Simulation summary

According to rev-vdW-DF2, LaFCl2 (R3m) has a volume per atom of 24.0 Å³ per atom.

At the r2SCAN level, a (1 0 $\bar{1}$)-oriented surface of calcium iridium oxide (Ca$_3$IrO$_6$) (P2$_1$/c) (outermost layer O, subsurface O, from the bulk band edges) shows a surface EA of 5.11 eV.

At the r2SCAN level, Ba$_6$Cl$_4$O$_{12}$Te$_4$ (C2/m) shows a number of electrons in occupied 3p states per Cl atom of 5.8, a centre of gravity of the occupied Cl 3p states with respect to the top of the valence band of -1.75 eV, a number of electrons in occupied 2p states per O atom of 5.1 and a centre of gravity of the occupied O 2p states with respect to the top of the valence band of -2.07 eV.

According to HSEsol, a (1 0 1)-oriented surface of Ti-Ni compound Ti$_2$Ni (I4/mcm) (13.2 Å film) has a work function Φ of 3.78 eV.

At the r2SCAN level, bixbyite-type promethium(III) oxide (at 600 K) shows a κ$_L$ of 5.1 W/m·K, a lattice thermal conductivity κ$_l$ in the absence of isotopic disorder of 5.1 W/m·K, a κ$_L$ at 100 nm grain size of 3.3 W/m·K, a lattice contribution to the thermal diffusivity of 2.2 mm²/s, a constant-volume heat capacity of 2.35 MJ/(m³ K) and a heat-capacity-weighted anharmonic linewidth-to-frequency ratio in percent of 3.6.

According to the Hubbard-I limit (on PBEsol, with multiplets scaled to measurement), NdAsO4 (P21/c) has a valence state of the f-block ion (Hubbard-I limit) of 3 and a Hubbard-I charge-transfer energy Δ$_{CT}$ (filled bands → f shell) of 5.6 eV.

At the r2SCAN+rVV10 with HSE06 band edges level, F on Te's site in CsHoCdTe3 (Cmcm) (site 8f at 0 0.38 0.54) (remark: further charges may be stable; 4f levels left out) shows a transition level ε(+/-) measured from the VBM of 1.25 eV and a transition level ε(+/-) measured down from the CBM of 0.94 eV.

According to r2SCAN, AsAuC$_2$V$_4$ (P$\bar{6}$m2) has an interband contribution to ε$_2$ at 0.5 eV of 77, an interband contribution to ε$_2$ at 0.75 eV of 52, an interband contribution to ε$_2$ at 1 eV of 50, an interband contribution to ε$_2$ at 1.25 eV of 43, an interband contribution to ε$_2$ at 1.5 eV of 31 and an interband contribution to ε$_2$ at 2 eV of 24.

According to r2SCAN+rVV10, cubic MgTe$_2$ (100) on a CaFe2O4-type SrIn$_2$O$_4$ (001) substrate has a work of separation W$_{sep}$ of 0.97 J/m^2, a minimum atom–atom distance between film and substrate of 1.94 Å and an interface dipole barrier of 1.04 eV.

At the r2SCAN with HSE06 band edges level, the O$_{\mathrm{i}}$ defect in Ca$_5$Ge$_3$O$_{11}$ (P$\bar{1}$) (in the growth that favours it most) shows a formation energy with the Fermi level at midgap of 1.64 eV.

According to r2SCAN, zincblende zinc selenide (F$\bar{4}$3m) has a fixed-lattice dE_CBM/dT at 300 K of -0.17 meV/K, a ZPR_c at fixed lattice constants of -24 meV and a CBM renormalization at 300 K without thermal expansion of -65 meV.

According to r2SCAN, the Nb-Mo-Rh-Ir compound NbMoRhIr (Pmmm) has a V$_{zz}$ at the Nb nucleus of 1.33 ×10²¹ V/m², an asymmetry parameter of the electric field gradient at Nb of 0.88, a Nb quadrupolar coupling constant C$_Q$ (absolute value) of 10.3 MHz, a highest zero-field quadrupole resonance frequency of the Nb nuclei of 1.60 MHz and a V$_{zz}$ at the Mo nucleus of -1.34 ×10²¹ V/m².

At the r2SCAN level, LaY5Bi6 (C2/m) shows a DOS near E$_F$ (about ±0.4 eV) of 0.125 states/eV per atom.

According to r2SCAN, aluminum zirconium selenide (AlZr$_4$Se$_8$) (F$\bar{4}$3m) has a CIELAB lightness L* of 64, an a* (CIELAB colour) of -6, a CIELAB b* (+ yellow, − blue) of -5 and a C* of 8.

At the DD-RSH-CAM level, the Si$_{\mathrm{As}}$ defect in RhAs$_2$ (rhodium diarsenide) (P2$_1$/c) (site 4e at 0.16 0.13 0.82) shows a transition level ε(0/-) measured from the VBM of 0.00 eV and a transition level ε(0/-) measured down from the CBM of 0.50 eV.

According to r2SCAN with HSE06 band edges, the Se$_{\mathrm{S}}$ defect in Ag$_2$MgSSe$_3$Si (Cm) (in the growth that favours it most) (remark: Its formation energy is below zero at every Fermi level, so either the crystal takes up this defect in bulk, or a competing phase that would limit it isn't listed) has a formation energy with the Fermi level at midgap of -0.13 eV.

At the r2SCAN+U level, Cu$_3$In$_2$O$_{16}$P$_4$ (P2$_1$/c) shows a net magnetic moment μ of 0.00 μB/atom.

According to r2SCAN + SOC, electrons in MgO$_6$Sr$_2$Te (C2/m) has a S (600 K, doping 1e+18 cm⁻³) of -481 μV K⁻¹, a S (600 K, doping 1e+19 cm⁻³) of -286 μV K⁻¹ and a S (600 K, doping 1e+20 cm⁻³) of -116 μV K⁻¹.

At the r2SCAN+rVV10 level, Li$_3$YI$_6$ (lithium yttrium iodide) (C2) shows a calculated E$_{gap}$ of 3.47 eV.

According to N12, WMnFeGa (P4222) has a volume per atom of 12.4 Å³ per atom.

At the HSE06 with independent particles level, HgS (mercury sulfide) (P3$_1$21) (wavelength: 193) shows an optical absorption coefficient at 193 nm (HSE06 bands) of 107.78 per μm, an ion-clamped IPA dielectric constant computed on HSE06 bands of 5.62 and an Abbe value based on the HSE06 electronic structure of 13.1. Experimentally, it has an electronic permittivity of 6.25 (α, in the basal plane).

According to PBE0, Zn on Sn's site in rutile SnO2 (P42/mnm) has a transition level ε(+/0) measured from the VBM of 0.88 eV, a transition level ε(0/-) measured from the VBM of 1.38 eV and a transition level ε(-/2-) measured from the VBM of 1.62 eV.

At the PBEsol level, Co8Ir (I4/mmm) shows a current-weighted MFP at 300 K of 15 nm and a net majority-spin polarisation of the electric current of 71 %.

According to r2SCANh, trirutile O$_6$Ta$_2$V (+1% biaxial strain in the (100) plane) (remark: not the ground state) has a calculated E$_{gap}$ of 1.07 eV.

At the r2SCAN level, VNi$_2$ on top of SiGe (110) shows an interface energy E$_{int}$ of 0.16 J/m^2.

At the r2SCAN + SOC level, holes in PtN2 (Pa-3) shows a S (900 K, doping 1e+18 cm⁻³) of 713 μV K⁻¹, a S (900 K, doping 1e+19 cm⁻³) of 515 μV K⁻¹, a S (900 K, doping 1e+20 cm⁻³) of 321 μV K⁻¹ and a S (900 K, doping 1e+21 cm⁻³) of 153 μV K⁻¹.

At the PBEsol+U level, francium molybdenum copper iodide (Fr$_2$MoCuI$_6$) (Fm$\bar{3}$m) (remark: not the ground state) shows a largest local magnetic moment (spin contribution) of 2.380 μB.

According to r2SCAN, manganese iridium phosphide (MnIrP) (Pnma) (remark: metallic, and in good metals electrons carry most of the heat) has a bulk-to-shear modulus ratio of 2.90, a longitudinal acoustic velocity of 4.66 km s⁻¹, a transverse acoustic velocity of 2.27 km s⁻¹, an average speed of sound of 2.55 km s⁻¹, a Debye temperature T$_D$ of 317 K and a minimum phonon thermal conductivity of 0.89 W/m·K.

At the HSE06 + SOC level, electrons in Mg4B6O13 (I-43m) shows a S (600 K, doping 1e+18 cm⁻³) of -522 μV K⁻¹, a S (600 K, doping 1e+19 cm⁻³) of -326 μV K⁻¹, a S (600 K, doping 1e+20 cm⁻³) of -146 μV K⁻¹ and a S (600 K, doping 1e+21 cm⁻³) of -39 μV K⁻¹.

At the SevenNet-0 (machine-learned potential) level, Ti2CO (I41/amd) shows a lowest ω$_{opt}$(Γ) (< 0 if imaginary) of 135.5 1/cm.

According to r2SCAN with independent particles and G0W0's gap, where absorption reaches 1 per μm, β-lithium gallate (on the r2SCAN structure) has a calculated E$_g$^opt of 6.22 eV. As measured, it has a band gap of 5.6 eV (powder, optical band gap).

At the r2SCAN level, the Co-Ni-Cu compound CoNiCu$_2$ (R3m) shows a ħω_p of 6.85 eV, a root-mean-square Fermi velocity of 5.93 ×10⁵ m/s, a bulk resistivity × electron mean free path of 7.49 ×10⁻¹⁶ Ω m², a lowest Drude plasma frequency of 6.00 eV, a maximum plasma frequency of 7.23 eV and a ρλ along the most favorable axis of 6.27 ×10⁻¹⁶ Ω m².